Crystal	Symmetry	System	Theory	Result	expt.
Y2S3 (yttrium sulfide)	#62	T/K = 600	DFT (r2SCAN)	lattice thermal conductivity along the a axis 1.6 W/m·K; lattice thermal conductivity κ_l in the b direction 2.4 W/m·K; lattice thermal conductivity κ_l in the c direction 1.7 W/m·K	-
Al5C3N	#194	T/K = 300	DFT (r2SCAN)	phononic part of the thermal conductivity 17 W/m·K; phonon thermal conductivity of the isotopically pure crystal 17 W/m·K; lattice thermal conductivity at a crystallite size of 100 nm 11 W/m·K; thermal diffusivity due to phonons 6.9 mm²/s; volumetric specific heat at constant volume 2.43 MJ/(m³ K); anharmonic phonon linewidth as a percentage of phonon frequency (weighted by heat capacity) 1.8	-
B-type scandium oxide	#12	T/K = 300	DFT (r2SCAN)	lattice thermal conductivity along the a axis 5.3 W/m·K; lattice thermal conductivity κ_l in the b direction 7.9 W/m·K; lattice thermal conductivity κ_l in the c direction 5.2 W/m·K	Sc2O3 (Ia-3): thermal conductivity 16.5 W/(m K) (295 K), thermal conductivity 18 W/(m K) (295 K)
MnBO3	C2/c	at 600 K	r2SCAN+U	lattice thermal conductivity along the a axis 5.9 W/m·K; lattice thermal conductivity κ_l in the b direction 10 W/m·K; lattice thermal conductivity κ_l in the c direction 4.0 W/m·K	-